Pt5Au [P4/mmm], (100) surface; PET-MAD (on structures that it relaxed, not DFT); activation energy for dissociative chemisorption of H2O(g) (ML potential energies and geometries): 0.05 eV; energy barrier for H2O(ads) dissociation from a machine learning force field (MLFF), with structures optimised by the same model: 0.70 eV
Nb2MoO3 (niobium molybdenum oxide) [P4/mmm, no. 123]; DFT-r2SCAN; signed spin polarisation of the current (majority +, minority −): 0.0 %; smallest unscreened plasma frequency for any polarisation direction: 4.44 eV; largest principal plasma frequency: 4.70 eV; electron mean free path–resistivity product λρ_0: 14.0 10⁻¹⁶ Ω m²; ρ0λ along the optimal transport axis: 13.8 10⁻¹⁶ Ω m²; resistivity × electron MFP, worst axis: 14.1 10⁻¹⁶ Ω m²
AlVO4 (aluminum vanadium oxide) [Cc, no. 9]; DFT-r2SCAN; volume per atom: 20.4 Å³ per atom
Cd2TeSe [P-4m2, no. 115]; DFT-PBE; E_mix (ref. CdTe and CdSe, both F-43m): 13.93 meV per atom
K2PtAs2 (potassium platinum arsenide) [Cmcm, no. 63]; DFT-r2SCAN; ρ: 4.99 g/cm³; cohesive energy Ec: 3.25 eV per atom
LiBiSe2 [R-3m]; DFT-HSE06; volume per atom: 24.0 Å³ per atom
rock-salt CaSe [Fm-3m, no. 225]; DFT-PBE; calculated band gap: 2.05 eV; vs experiment: band gap = 3.85 eV
Ga2K2As2O7 [R-3m, no. 166]; r2SCAN+rVV10; volume per atom: 17.3 Å³ per atom
CdFeO3 (cadmium iron oxide) [P-1, no. 2], double counting: following, kelvin: 600; PBEsol+DMFT at 600 K, paramagnetic; paramagnetic bandgap Eg calculated with DMFT: 0.6 eV; maximum persistent local moment μ_loc (one Cartesian component, paramagnetic DMFT): 3.9 Bohr magnetons; largest single-axis instantaneous local moment from dynamical mean-field theory: 3.97 Bohr magnetons
cubic SrCl2, ε_biax = -1% in the (110) plane; DFT-PBEsol; ρ: 3.218 g/cm³; mean NN distance: 2.971 Å; smallest first-neighbour distance of chlorine: 2.971 Å; longest Cl bond length in the first coordination shell: 2.997 Å; ε⊥ (normal to the (110) plane): 1.008 %; vs experiment: unstrained SrCl2 (Fm-3m): density = 3.1 g/cm³
Sr2MnGaO5 (strontium manganese gallium oxide) [P4/nmm, no. 129], double counting: following, kelvin: 600; PBEsol+DMFT at 600 K, paramagnetic; paramagnetic bandgap Eg calculated with DMFT: 1.9 eV; maximum persistent local moment μ_loc (one Cartesian component, paramagnetic DMFT): 3.9 Bohr magnetons; largest single-axis instantaneous local moment from dynamical mean-field theory: 3.95 Bohr magnetons
Tl2Na2SiO4 [I-42m, no. 121]; DFT-r2SCAN; formation energy: -1.84 eV per atom